First-principles data

- Li3YSc2S3Te3 in P31m, biaxially strained by -0.8% in the (10-10) plane: PET-OMAD-S (machine-learned potential) (remark: without LO-TO splitting) highest Γ-point phonon frequency 398 cm⁻¹
- Mo2Ru7Co in P3m1: PET-OMat-S (machine-learned potential) (remark: without LO-TO splitting) highest Γ-point phonon frequency 246 cm⁻¹
- B3N2P in C222: GFN1-xTB (tight binding) (remark: without LO-TO splitting) highest Γ-point phonon frequency 1053 cm⁻¹
- Pb4SnSe2Te3 in R3m, biaxially strained by -3% in the (0001) plane: GFN1-xTB (tight binding) (remark: without LO-TO splitting) highest Γ-point phonon frequency 209 cm⁻¹
- SnGe2F8 in C2/m: r2SCAN+rVV10 (remark: without LO-TO splitting) highest Γ-point phonon frequency 562 cm⁻¹
- Cs3RbTe2 in P-4m2, +1.5% biaxial strain in the (001) plane: r2SCAN (remark: without LO-TO splitting) highest Γ-point phonon frequency 77 cm⁻¹
- inverse spinel CuGa2O4 in Imma: r2SCAN (remark: without LO-TO splitting) highest Γ-point phonon frequency 725 cm⁻¹
- AgRhTeO6 in P-31c: r2SCAN (remark: without LO-TO splitting) highest Γ-point phonon frequency 651 cm⁻¹
- CoSi3P3 in P21: r2SCAN (remark: without LO-TO splitting) highest Γ-point phonon frequency 517 cm⁻¹
- In2Al3As3Bi2 in R3m, fixed In2Al3As3Sb2 cell: PBEsol (remark: without LO-TO splitting) highest Γ-point phonon frequency 339 cm⁻¹
- Ba4CaCu2O6(CO3) in Amm2: r2SCAN (remark: without LO-TO splitting) highest Γ-point phonon frequency 1435 cm⁻¹
- Si2CO6 in C222: MACE-MPA-0 (machine-learned potential) (remark: without LO-TO splitting) highest Γ-point phonon frequency 1206 cm⁻¹
- Ge9Sn5 in R3m: r2SCAN (remark: without LO-TO splitting) highest Γ-point phonon frequency 275 cm⁻¹
- K2Mo2O7 in P-1: r2SCAN (remark: without LO-TO splitting) highest Γ-point phonon frequency 949 cm⁻¹
- Y2O3 in Pbcn, at 10 GPa: PBEsol (remark: without LO-TO splitting) highest Γ-point phonon frequency 608 cm⁻¹; vs measured: Y2O3 (Ia-3) at ambient pressure: highest zone-centre phonon 592 cm⁻¹ (powder, Raman)
- CoNiCu in I4mm: HISS (remark: without LO-TO splitting) highest Γ-point phonon frequency 249 cm⁻¹
- Zn2FeWO6 in P1: r2SCAN+U (remark: without LO-TO splitting) highest Γ-point phonon frequency 814 cm⁻¹
- cassiterite (SnO2), biaxially strained by +3% in the (100) plane: r2SCAN (remark: without LO-TO splitting) highest Γ-point phonon frequency 739 cm⁻¹; vs measured: unstrained SnO2 (rutile, P42/mnm): highest zone-centre phonon 779.2 cm⁻¹ (powder, Raman)
- NaLa2TaO6 in P21/c: CHGNet 0.3.0 (machine-learned potential) (remark: without LO-TO splitting) highest Γ-point phonon frequency 650 cm⁻¹
- CdHfSb in P4/nmm: PET-OMat-S (machine-learned potential) (remark: without LO-TO splitting) highest Γ-point phonon frequency 162 cm⁻¹
- Ag2SiF6 in C2/m: r2SCAN (remark: without LO-TO splitting) highest Γ-point phonon frequency 716 cm⁻¹
- YNiP2 in I-4m2: HSE06 (remark: without LO-TO splitting) highest Γ-point phonon frequency 402 cm⁻¹
- Al3RhGa2 in Immm: PBEsol (remark: without LO-TO splitting) highest Γ-point phonon frequency 335 cm⁻¹
- SBr in Aea2, at 2 GPa: HSE06+D3 (remark: without LO-TO splitting) highest Γ-point phonon frequency 564 cm⁻¹